r2SCAN predicts that Ba4Te2SeS [P2/m] has a band edge's slope at 300 K (valence edge at a fixed lattice) of 0.35 meV/K, a band edge's zero point shift (valence edge at a fixed lattice) of 63 meV and a band edge's shift at 300 K (valence edge at a fixed lattice) of 141 meV.
r2SCAN predicts that MgCdS2 [Pna21] has a mean Bader basin volume (Mg) of 6.4 Å³, a mean Bader basin volume (Cd) of 20.4 Å³ and a mean Bader basin volume (S) of 34.6 Å³.
r2SCAN+rVV10 with HSE06 band edges predicts that the hexagonal MoTe2(0001)/trigonal Ge2Sb2Te5(0001) interface has a valence offset (film less substrate) of -0.603 eV and a conduction offset (film less substrate) of 0.273 eV.
r2SCAN gives Y2InAl2 [#127] a plasma frequency of 3.17 eV, a rms Fermi velocity of 4.10 ×10⁵ m/s, a resistivity times mean free path of 21.4 ×10⁻¹⁶ Ω m², a lowest plasma frequency of 2.91 eV, a highest plasma frequency of 3.30 eV and a resistivity times mean free path along best axis of 20.6 ×10⁻¹⁶ Ω m².
r2SCAN and r2SCAN+rVV10 predicts that TlErTe2 [R-3m] has a static dielectric constant of 20.3.
r2SCAN+rVV10 gives Fm-3m Pt(111) on P63mc MgTe(11-20) a shortest distance across of 2.54 Å and an interface dipole of 1.37 eV.
SOGGA11 gives C6H14N4O4Te2 [#2] (remark: doubtful) a mean electron effective mass of 3.85 electron masses.
r2SCAN predicts that BaMg2In4Ga [#166] has an electrons per atom (filled shells, Ba 5p) of 6.0, a band centre from the Fermi level (filled shells, Ba 5p) of -14.01 eV, an electrons per atom (filled shells, In 5s) of 1.4, a band centre from the Fermi level (filled shells, In 5s) of -4.95 eV, an electrons per atom (filled shells, In 5p) of 2.4 and a band centre from the Fermi level (filled shells, In 5p) of -2.54 eV.
r2SCAN+SOC gives Na2AgAs [#63] (remark: The undoped crystal's own electrons and holes change the coefficient by 10 μV/K or more up to 10¹⁸ per cm³ at 900 K, and the second set's often at heavier doping and lower temperature too. Those values hang on the gap, and on giving electrons and holes the same relaxation time. r2SCAN usually makes a gap too narrow. HSE06 gives these bands a gap of 1.22 eV) a undoped carriers of each sign (600 K) of 4.2e+15 per cm³ and a undoped carriers of each sign (900 K) of 2.4e+17 per cm³.
r2SCAN predicts that Ta5Nb4In2 [C2/m] has a permittivity at 633 nm (ε1) of -1.6 and a permittivity at 633 nm (ε2) of 24.
r2SCAN+rVV10 gives C14H15ClN4O [P-1] a field gradient Vzz (O) of -17.1 ×10²¹ V/m², a field gradient's asymmetry (O) of 0.12, a quadrupole coupling size (O) of 10.6 MHz, a highest NQR line (O) of 3.17 MHz, a field gradient Vzz (Cl) of 34.6 ×10²¹ V/m² and a field gradient's asymmetry (Cl) of 0.20.
r2SCAN gives Ba2AmTaO6 [#12] a site moments (Am) of 5.35 μB.
r2SCAN gives FrRb3Au4 [#166] a field gradient Vzz (Fr) of -0.54 ×10²¹ V/m² and a field gradient's asymmetry (Fr) of 0.00.
HSE06+SOC gives holes in Te2O5 [P21] a Seebeck coefficient at 300 K (doping 1e+18 per cm³) of 688 μV/K, a Seebeck coefficient at 300 K (doping 1e+19 per cm³) of 490 μV/K, a Seebeck coefficient at 300 K (doping 1e+20 per cm³) of 294 μV/K and a Seebeck coefficient at 300 K (doping 1e+21 per cm³) of 110 μV/K.
PBEsol predicts that Mg4CdZnO6 [P-3m1] has a lowest optical phonon at the zone centre (negative if imaginary) of 73.11 cm⁻¹, a mean electronic relative permittivity of 3.956, a lattice thermal conductivity across the c axis at 300 K of 10.24 W/(m K), a long-wavelength refractive index (mean over directions) of 1.989 and a birefringence (extraordinary less ordinary index) of 0.002.
r2SCAN with HSE06 band edges gives a H vacancy in Cs3ZnH5 [#140] (4c position, (x, y, z) = (0, 0, 0), μi fixed by equilibrium with the crystal's decomposition products) (remark: further charges may be stable) a formation energy with Fermi level in mid gap of -0.01 eV.
Experiment gives GdB6 (Pm-3m) a volume of 9.93 Å³/atom (diffraction). r2SCANh gives gadolinium hexaboride [#221] a volume of 9.8 Å³ per atom.
r2SCAN predicts that the (001) surface of Pt2Cu [Pnma] has a surface energy of 1.73 J/m².
r2SCAN gives LaAu2Zn4 [Cmmm] a width of hyperbolic range of 0.00 eV and a mean interband ε2 from 800 to 2500 nm of 34.
r2SCAN gives KYCu2O4 [#123] (evaluated at temperature T = 300 K) a frequency below which heat is carried in 100 nm grains (50%) of 124 cm-1 and a frequency below which heat is carried in 100 nm grains (90%) of 321 cm-1.
r2SCAN+U gives the (10-11) surface of La3MnGa5O14 [P321] (ending in half a plane of Ga over 2 O, from the bulk band edges) a surface ionization energy of 6.20 eV.
HSE06 gives an In dopant on a La site in glassy La0.4O0.6 (mean of the individual site values) (remark: this method failed its lab check; a learned potential made the glass) an effective correlation energy U (charge -1) of -0.71 eV.
r2SCAN+rVV10 shifted to the HSE06 gap gives Tl6SeS2 [#157] a refractive index at long wavelengths of 3.51, an electronic permittivity of 12.3, a refractive index at 589 nm of 4.58, a birefringence at long wavelengths of 0.128, a birefringence at 589 nm of 0.751 and an onset of direct absorption at 1 per μm of 1.59 eV.
r2SCAN predicts that ZrAu3Zn2 [#164] has a volume of 17.2 Å³ per atom.
HSE06 gives a randomly substituted solid solution of InAs1−xSbx (x = 0.511) [#216] a calculated band gap with spin-orbit coupling of 0.06 eV and a calculated gap bowing of 0.67 eV.
PBEsol predicts that TaTiNbMo3 [P2/c] (2 + 2 superlattice) has a density of states within about 0.4 eV of the Fermi level of 0.960 states/eV per atom.
HSE06 predicts that La2ZnRhO6 [#14] has an electronic permittivity of 5.68, a refractive index of 2.38, a birefringence of 0.080, a reflectance below the gap of 0.167 and an electronic polarisability of 18.1 Å³ per formula unit.
r2SCAN and HSE06 gives CaNbF6 [#12] an electronic permittivity of 1.92, an ionic permittivity of 3.43, a refractive index of 1.38, a birefringence of 0.009, a reflectance below the gap of 0.026 and an electronic polarisability of 8.45 Å³ per formula unit.
PBEsol predicts that Ta4GaC2P [#187] has a lowest optical phonon at the zone centre (negative if imaginary) of 80.72 cm⁻¹, a resistivity from phonons at 300 K (in the basal plane) of 14.81 μΩ cm, a resistivity from phonons at 300 K (along c) of 56.99 μΩ cm, an electron-phonon coupling constant λ of 0.428 and an electrons' mean free path at 300 K of 7.383 nm.
PBEsol+SOC predicts that NpRh2Ge2 [#139] has a net magnetic moment of 0.71 μB per atom.
r2SCAN gives Y(SeO3)F [#2] a calculated least direct gap of 4.74 eV.
r2SCAN predicts that melt-quenched amorphous B22Co63Zr15 (remark: a learned potential made the glass) has a harmonic heat capacity (500 K) of 0.442 J/(g K) and a harmonic heat capacity (600 K) of 0.450 J/(g K).